First-principles data

- TaZnGe2 (tantalum zinc germanide) (P4/nmm): r²SCAN energy of formation 0.0 eV per atom
- Pt7Ag4 intermetallic (C2/m): r²SCAN energy of formation 0.0 eV per atom
- LiRuGa2 intermetallic (Fm-3m): PBEsol energy of formation -0.3 eV per atom
- C8H9NS (P21/c): r²SCAN+rVV10 energy of formation -0.1 eV per atom
- NO4SF (R3m): rev-vdW-DF2 energy of formation -0.9 eV per atom
- wurtzite CdSe (P63mc): PET-OMATPES (a learned potential that was trained on r²SCAN), at its own relaxed structure and not DFT's energy of formation -0.8 eV per atom [expt.: formation enthalpy -142.3 kJ/mol (α, 298.15 K, third law evaluation, transpiration vapour pressure)]
- LaPtCuZn2 intermetallic (P4/nmm): PET-OMAD-S (machine-learned potential) (remark: doubtful: it relaxed to a cell whose proportions differ from the given one's by over 8%) energy of formation -0.5 eV per atom
- GdRhTiO5 (gadolinium rhodium titanium oxide) (Pbam): r²SCAN+U energy of formation -2.8 eV per atom
- Sr3SnBi3 intermetallic (Pnma): r²SCAN+rVV10 energy of formation -0.8 eV per atom
- rocksalt strontium oxide (Fm-3m): PBEsol energy of formation -2.8 eV per atom [expt.: formation enthalpy -592 kJ/mol (298 K, Kubaschewski thermochemical tables)]
- LiYTe2 (lithium yttrium telluride) (R-3m): PET-OMAD-S (machine-learned potential) energy of formation -1.3 eV per atom
- Sr3Al2In4 intermetallic (C2/m): PET-OMAD-S (machine-learned potential) energy of formation -0.4 eV per atom
- ScHfSb (scandium hafnium antimonide) (I4/mmm): r²SCAN energy of formation -0.7 eV per atom
- ordered Cd0.8Hg0.2S (I-4m2): r²SCAN+rVV10 (remark: doubtful: it includes the strain energy of another functional's geometry) energy of formation -0.7 eV per atom
- In3AlSb4 (C2/m): HSE06 (remark: doubtful: it includes the strain energy of another functional's geometry) energy of formation 0.0 eV per atom
- Pb2Cd2SnSe5 (lead cadmium tin selenide) (P-1), P-1 order with 50% unlike pairs: r²SCAN (remark: doubtful: it includes the strain energy of another functional's geometry) energy of formation -0.6 eV per atom